Calculated properties

CaNiSi in P213; r²SCAN; hull distance: 13 meV/atom; atomization energy per atom: 4.38 eV atom⁻¹; density of states at the Fermi energy: 0.20 per eV per atom; bare electronic specific heat coefficient γ: 1.44 mJ/(mol K²); ρ: 3.71 g cm⁻³
FeB-type HfSi in Pnma; r²SCAN; V(300 K): 17.07 Å³ per atom; ρ(300 K): 10.05 g cm⁻³; static bulk modulus: 158 GPa; bulk modulus at 0 K: 156 GPa; bulk modulus at 300 K: 154 GPa; constant-pressure heat capacity at 300 K: 44.8 J/(mol K); vs measured: volume 16.97 Å³/atom (diffraction), density 10.27 g/cm³ (FeB type)
WCo₃ in P6̄m2; PBEsol+DMFT; γ: 36.744 mJ/(mol K²)
C40 TiSi₂; r²SCAN; constant-pressure heat capacity at 300 K: 66.3 J/(mol K); mass-specific heat capacity at 300 K: 0.638 J g⁻¹ K⁻¹; electronic contribution to the heat capacity: 0.9 J/(mol K); vs measured: Ti0.33333Si0.66667 (alloy, Fddd): heat capacity 22 J/(mol K) (298.15 K, differential scanning calorimetry)
ZrInBi in I4/mmm; r²SCAN+rVV10; hull distance: 94 meV/atom; atomization energy per atom: 4.04 eV atom⁻¹; density of states at the Fermi energy: 0.25 per eV per atom; bare electronic specific heat coefficient γ: 1.74 mJ/(mol K²); ρ: 9.00 g cm⁻³; spin-orbit-corrected formation energy per atom: -0.284 eV atom⁻¹
VMnB₂ in Amm2; r²SCAN; hull distance: 49 meV/atom; atomization energy per atom: 5.71 eV atom⁻¹; density of states at the Fermi energy: 0.31 per eV per atom; bare electronic specific heat coefficient γ: 2.96 mJ/(mol K²); ρ: 6.02 g cm⁻³
BaAgAuBi2 in P21/m; r²SCAN+rVV10; hull distance: 52 meV/atom; atomization energy per atom: 3.36 eV atom⁻¹; density of states at the Fermi energy: 0.37 per eV per atom; bare electronic specific heat coefficient γ: 4.35 mJ/(mol K²); ρ: 10.01 g cm⁻³; spin-orbit-corrected formation energy per atom: -0.476 eV atom⁻¹
CsNa2Ge17 in Fd-3m; r²SCAN; hull distance: 3 meV/atom; atomization energy per atom: 3.51 eV atom⁻¹; density of states at the Fermi energy: 0.31 per eV per atom; bare electronic specific heat coefficient γ: 14.4 mJ/(mol K²); ρ: 4.98 g cm⁻³
Cu6Zn5In in Cmmm; r²SCAN; hull distance: 32 meV/atom; atomization energy per atom: 2.83 eV atom⁻¹; density of states at the Fermi energy: 0.23 per eV per atom; bare electronic specific heat coefficient γ: 6.6 mJ/(mol K²); ρ: 8.67 g cm⁻³
EuCo₂As₂ in I4/mmm; r²SCAN; hull distance: 0.0 meV/atom; atomization energy per atom: 4.13 eV atom⁻¹; density of states at the Fermi energy: 0.52 per eV per atom; bare electronic specific heat coefficient γ: 6.10 mJ/(mol K²); ρ: 8.29 g cm⁻³
BiIn₂SbO₈ in Cmmm; r²SCAN; S_vib at 50 K: 16 J/(mol K); S_vib at 100 K: 62 J/(mol K); S_vib at 200 K: 160 J/(mol K); S_vib at 298 K: 241 J/(mol K); S_vib at 600 K: 421 J/(mol K); S_vib at 1000 K: 568 J/(mol K)
U₃Ta₂NbC₆ in C2/m; r²SCAN; hull distance: 0.0 meV/atom; atomization energy per atom: 7.62 eV atom⁻¹; density of states at the Fermi energy: 0.70 per eV per atom; bare electronic specific heat coefficient γ: 19.9 mJ/(mol K²); ρ: 13.24 g cm⁻³; spin-orbit-corrected formation energy per atom: -0.618 eV atom⁻¹
Zr₄AlGeC₂ in P6̄m2; r²SCAN; hull distance: 84 meV/atom; atomization energy per atom: 6.51 eV atom⁻¹; density of states at the Fermi energy: 0.36 per eV per atom; bare electronic specific heat coefficient γ: 6.72 mJ/(mol K²); ρ: 5.98 g cm⁻³
η-AuSn4 in Ccce; r²SCAN; hull distance: 80 meV/atom; atomization energy per atom: 3.27 eV atom⁻¹; density of states at the Fermi energy: 0.43 per eV per atom; bare electronic specific heat coefficient γ: 5.05 mJ/(mol K²); ρ: 8.75 g cm⁻³; spin-orbit-corrected formation energy per atom: 0.023 eV atom⁻¹; vs measured: AuSn4 (η, PtSn4 type, Aea2): density 9.2 g/cm³, formation enthalpy -39.5 kJ/mol, or -0.0819 eV/atom
Hf₂Ni₂Rh₄B in I4/mmm; r²SCAN, quasi-harmonic to first order, at constant pressure, with the electrons' part, if any; C_p(300 K) from r2SCAN: 207.9 J/(mol K)
Rh₂Pd₂SbAs in P4mm; r²SCAN; hull distance: 23 meV/atom; atomization energy per atom: 4.55 eV atom⁻¹; density of states at the Fermi energy: 0.14 per eV per atom; bare electronic specific heat coefficient γ: 1.98 mJ/(mol K²); ρ: 10.27 g cm⁻³; spin-orbit-corrected formation energy per atom: -0.463 eV atom⁻¹
ZnCoF₄ in P2₁/c; r²SCAN+U; heat capacity at 50 K and constant volume: 22.2 J/(mol K); heat capacity at 100 K and constant volume: 62.4 J/(mol K); heat capacity at 200 K and constant volume: 109.8 J/(mol K); heat capacity at 298 K and constant volume: 128.4 J/(mol K); heat capacity at 600 K and constant volume: 144.0 J/(mol K); heat capacity at 1000 K and constant volume: 147.6 J/(mol K)
Cu₃Ni₃Sn₂ in Pm, (010)-plane biaxial strain: +1.2%; PBEsol+DMFT; γ: 11.624 mJ/(mol K²)
Y₂NiPt₄Al₃ in P4̄m2; r²SCAN; hull distance: 88 meV/atom; atomization energy per atom: 5.71 eV atom⁻¹; density of states at the Fermi energy: 0.50 per eV per atom; bare electronic specific heat coefficient γ: 11.7 mJ/(mol K²); ρ: 10.28 g cm⁻³; spin-orbit-corrected formation energy per atom: -1.058 eV atom⁻¹
TiVS₄ in P2/m; PBEsol+DMFT; γ: 16.266 mJ/(mol K²)
NiCu in Amm2; PBEsol+DMFT; γ: 10.968 mJ/(mol K²)
AuCu₂GaS₄ in Ama2; PBEsol+DMFT (remark: doubtful: differences from other cells or methods may come from unequal k-meshes, smearings or other settings); γ: 9.552 mJ/(mol K²)
Ba₆RhPdIn in P312; r²SCAN; hull distance: 58 meV/atom; atomization energy per atom: 3.01 eV atom⁻¹; density of states at the Fermi energy: 0.46 per eV per atom; bare electronic specific heat coefficient γ: 9.72 mJ/(mol K²); ρ: 4.38 g cm⁻³
Ca₈InGa₂ in Immm; r²SCAN; hull distance: 71 meV/atom; atomization energy per atom: 2.55 eV atom⁻¹; density of states at the Fermi energy: 0.30 per eV per atom; bare electronic specific heat coefficient γ: 7.8 mJ/(mol K²); ρ: 2.81 g cm⁻³
LiCuO2 in I41/amd; r²SCAN+U+rVV10, quasi-harmonic to first order, at constant pressure, with the electrons' part, if any; heat capacity at constant pressure at 300 K (r2SCAN+U): 78.4 J/(mol K)
Sr₂MgAg₃Sn₄ in P4̄m2; r²SCAN; hull distance: 15 meV/atom; atomization energy per atom: 3.10 eV atom⁻¹; density of states at the Fermi energy: 0.41 per eV per atom; bare electronic specific heat coefficient γ: 9.6 mJ/(mol K²); ρ: 6.40 g cm⁻³; spin-orbit-corrected formation energy per atom: -0.411 eV atom⁻¹
ScNiSi in P6̄2m, lattice fixed to that of ScNiAl; PBEsol+DMFT; γ: 2.883 mJ/(mol K²)
CaAg₂S₂ in P3̄m1; PBEsol; softest optical mode frequency at q = 0 (negative if unstable): 78.59 1/cm; directionally averaged linear coefficient of thermal expansion (CTE) at 300 K: 18.91 ppm/K; α_⊥c(300 K): 16.61 ppm/K; c-axis coefficient of thermal expansion (CTE) at 300 K: 23.52 ppm/K; mode-averaged Grüneisen parameter at T = 300 K: 2.028; molar heat capacity at constant pressure and 300 K: 122.25 J/(mol K)
Hf₄GeSi in I422; r²SCAN; hull distance: 3 meV/atom; atomization energy per atom: 6.42 eV atom⁻¹; density of states at the Fermi energy: 0.38 per eV per atom; bare electronic specific heat coefficient γ: 5.34 mJ/(mol K²); ρ: 11.95 g cm⁻³; spin-orbit-corrected formation energy per atom: -0.751 eV atom⁻¹
CuGa₄ in I4/mmm; a learned potential, harmonic, at constant volume, without any electrons' part, on a structure that the potential relaxed and DFT didn't; constant-volume heat capacity C_V at 298 K (MLIP, harmonic approximation): 120.0 J/(mol K)
Rb2NbBr8 in C2/m; r²SCAN+rVV10; hull distance: 127 meV/atom; atomization energy per atom: 3.03 eV atom⁻¹; density of states at the Fermi energy: 0.18 per eV per atom; bare electronic specific heat coefficient γ: 4.7 mJ/(mol K²); ρ: 3.48 g cm⁻³
Mg₅TiIn₂ in Amm2; r²SCAN; hull distance: 38 meV/atom; atomization energy per atom: 2.34 eV atom⁻¹; density of states at the Fermi energy: 0.36 per eV per atom; bare electronic specific heat coefficient γ: 6.72 mJ/(mol K²); ρ: 3.91 g cm⁻³